Calculated properties

## C5H11NO (P21/c)
r2SCAN+rVV10 results
energy above hull: 50 meV/atom
cohesive energy: 4.31 eV/atom
density: 1.18 g/cm³

## RbGdCl4 (P-1)
r2SCAN+rVV10 results
energy of formation: -2.59 eV per atom

## magnesium tungsten oxide (Pbcn)
r2SCAN results
electronic permittivity: 4.16
ionic permittivity: 10.1
refractive index: 2.04
birefringence: 0.135
reflectance below the gap: 0.117
electronic polarisability: 8.20 Å³ per formula unit
measured: MgWO4 (P2/c): refractive index = 2.2027 (at 633 nm, greatest principal value, prism coupler)

## CsRbNpS3 (C2/c)
r2SCAN+rVV10 results
net moment: 0.50 μB per atom